RaSi2O5 (C2/c) by DFT-r2SCAN -> density-of-states mass of the electrons 0.44 mₑ, density-of-states mass of the holes 8.65 mₑ, electrons' least distance to the next band, among the states near their edge 0.83 eV, electron mass in the lightest direction 0.43 mₑ, electron mass in the heaviest direction 0.46 mₑ, distance from the electrons' edge to the other spin's 0.00 eV
Bi3InSn2Se8 (No. 12), n-type conduction by HSE06+SOC -> Seebeck coefficient at 600 K (doping 1e+18 per cm³) -103 μV/K, Seebeck coefficient at 600 K (doping 1e+19 per cm³) -120 μV/K, Seebeck coefficient at 600 K (doping 1e+20 per cm³) -53 μV/K
NbAg7 (No. 225) by PET-OMat-S (machine-learned potential) (remark: without LO-TO splitting) -> top optical phonon 173 cm⁻¹
MgIrTaO6 (No. 102) by DFT-r2SCAN -> largest spin moment within a sphere 0.76 μB, best other order less best altermagnet -33 meV per magnetic atom
tetragonal CdSnAs2(110)/tetragonal CdZnTe2(112) [zincblende (110)], coincidence cell 2 by r2SCAN+rVV10 (remark: not checked against measurements) -> valence offset (film less substrate) 0.02 eV, conduction offset (film less substrate) -1.10 eV
C10H13NO5 (No. 2) by r2SCAN+rVV10 -> energy above hull 135 meV/atom, cohesive energy 4.83 eV/atom, density 1.51 g/cm³
Li3Sr2PaSe6 (No. 12) by r2SCAN+rVV10 -> distance to the next valence band 0.18 eV
BaMn2Ge2 (No. 139) by DFT-r2SCAN -> sunlight absorbed by an opaque piece 54 %, daylight through a 10 nm film 25 %, width of hyperbolic range 0.00 eV, mean interband ε2 from 800 to 2500 nm 13
C15H18O4S (No. 2) by r2SCAN+rVV10 shifted to the HSE06 gap -> refractive index at long wavelengths 1.71, electronic permittivity 2.93, refractive index at 589 nm 1.74, birefringence at long wavelengths 0.129, birefringence at 589 nm 0.143, Abbe number 34
LaMn2B6 (No. 71) by DFT-r2SCAN -> elastic constant (C11) 421 GPa, elastic constant (C12) 95.6 GPa, elastic constant (C13) 58.5 GPa, elastic constant (C22) 336 GPa, elastic constant (C23) 99.2 GPa, elastic constant (C33) 477 GPa
Bi2AsN (P4/mmm) by DFT-PBEsol -> density of states within about 0.2 eV of the Fermi level 0.229 states/eV per atom, shear modulus (Hill average) 45.74 GPa, Young's modulus (Hill average) 117.0 GPa, elastic constant C11 147.5 GPa, elastic constant C12 83.90 GPa, elastic constant C13 31.95 GPa
rhombohedral Ni3S2(01-12)/orthorhombic P(010) stack by r2SCAN+rVV10 -> shortest distance across 2.15 Å
Pb(AsF6)2 (P-4m2) by r2SCAN+rVV10 -> gap slope with pressure -197 meV/GPa, calculated gap slope with log volume 3.33 eV, calculated least direct gap slope with log volume 1.14 eV, hydrostatic bulk modulus 16.9 GPa
CuBiO2 (Pma2), at 5 GPa by DFT (LDA) -> volume 14 Å³ per atom
MgZnS2 (I-42d) by DFT-r2SCAN (remark: signs depend on the cell's orientation) -> Pockels coefficient (r41) -0.91 pm/V, Pockels coefficient (r63) -0.85 pm/V
GaSe2 (No. 2) by r2SCAN+rVV10 -> hole mass (at 6° from a) 0.84 m_e, hole mass (at 17° from the normal to the ab plane) 2.6 m_e, hole mass (at 20° from b) 6.9 m_e
CuZn2AlS4 (I-42m) by DFT-r2SCAN -> rms displacement along one axis at 0 K (Cu) 0.053 Å, rms displacement along one axis at 0 K (Zn) 0.047 Å, rms displacement along one axis at 0 K (Al) 0.051 Å, rms displacement along one axis at 0 K (S) 0.049 Å
Rh5In6 (No. 71) by DFT-r2SCAN -> mean Bader basin volume (Rh) 18.7 Å³, mean Bader basin volume (In) 16.7 Å³
BaCa2V2O8 (R-3m) by DFT-r2SCAN -> hole mass (in the ab plane) 2.5 m_e, hole mass (along c) 6.2 m_e
Ga3AlP2As2 (No. 25), at 1.5 GPa by DFT-r2SCAN -> calculated smallest direct gap 1.729 eV
RbPO2F2 (No. 62) by DFT-PBEsol -> volume 17 Å³ per atom [measured: volume = 17.12 Å³/atom (diffraction)]
ordered Mg0.5Zn0.5Se (No. 31) by r2SCAN+rVV10 -> mean phonon frequency (Mg) 257 cm-1, mean phonon frequency (Zn) 143 cm-1, mean phonon frequency (Se) 147 cm-1
quadruple perovskite CaCu3Mn4O12 (No. 204) by r2SCAN+U (remark: without LO-TO splitting) -> top optical phonon 680 cm⁻¹
Mg5SSe4 (R3m) by SevenNet-l3i5+D3(BJ) (machine-learned potential) (remark: without LO-TO splitting) -> top optical phonon 373 cm⁻¹
Ga2SiS (No. 122), (110) slab, 9.8 Å thick by HISS -> calculated band gap 1.7 eV
Co8Ge (No. 139) by DFT-r2SCAN -> energy of formation 0.0 eV per atom
BaEu4Cd (P4/mmm) by HISS (remark: doubtful: it relaxed to a cell whose proportions differ from the given one's by over 8%) -> volume 48 Å³ per atom
Ca3BiP (No. 15) by r2SCAN+rVV10 -> mean Bader charge (Ca) 1.41 e, mean Bader charge (Bi) -2.05 e, mean Bader charge (P) -2.17 e
BaAl2(P2O7)2 (No. 2), vacant Ba site by r2SCAN with HSE06 band edges -> unpaired electrons (charge 0) 0.00, unpaired electrons (charge -1) 1, unpaired electrons (charge -2) 0.00
C7H16AgB11N4 (No. 2) by r2SCAN+rVV10 -> mean Bader basin volume (Ag) 22.4 Å³, mean Bader basin volume (B) 6.2 Å³, mean Bader basin volume (C) 9.6 Å³, mean Bader basin volume (N) 20.4 Å³, mean Bader basin volume (H) 9.0 Å³
BaIn2 (No. 194) by DFT-r2SCAN -> lattice constant a 5.213 Å, lattice constant c 8.447 Å, density 6.129 g/cm³, mean distance to the nearest neighbour 3.227 Å
RbDyO2 (No. 166), substitutional Cl on the O site, in the growth regime where the defect forms most readily by r2SCAN with HSE06 band edges (remark: further charges may be stable) -> formation energy with Fermi level at valence band top (charge 0) 4.25 eV